Calculated properties

Within MACE-MPA-0 (machine-learned potential), CaCSe3 [R-3c] (remark: doubtful: it relaxed to a cell whose proportions differ from the given one's by over 8%) is found to have a mean atomic volume of 27.0 Å³/atom.
Within r²SCAN+U, alpha-quartz BeF2 [P3121] is found to have a mean atomic volume of 10.8 Å³/atom. Experimentally, BeF2 (P3121) has a volume of 11.21 Å³/atom (100 K, diffraction).
ScF3 [Pm-3m, cubic] was studied in MACE-MPA-0 (machine-learned potential), where its mean atomic volume equals 16.9 Å³/atom. As measured, ScF3 (Pm-3m) has a volume of 16.15 Å³/atom (300 K, diffraction).
Within r²SCAN, rock-salt HfC is found to have a mean atomic volume of 12.6 Å³/atom.
Within r²SCAN, PbClF [F-43m, cubic] is found to have a mean atomic volume of 23.4 Å³/atom. Experiment gives PbClF (P4/nmm) a volume of 20.32 Å³/atom (diffraction).
LiBiO3 [C2/m, monoclinic] was studied in r²SCAN, where its mean atomic volume equals 12.8 Å³/atom.
Within r²SCAN, NiTiS2 [P-4m2, tetragonal] is found to have a mean atomic volume of 19.7 Å³/atom.
NbSiAs [P4/nmm] was studied in r²SCAN+SOC, where its mean atomic volume equals 16.2 Å³/atom. Measurements on it find a volume of 16.04 Å³/atom (diffraction).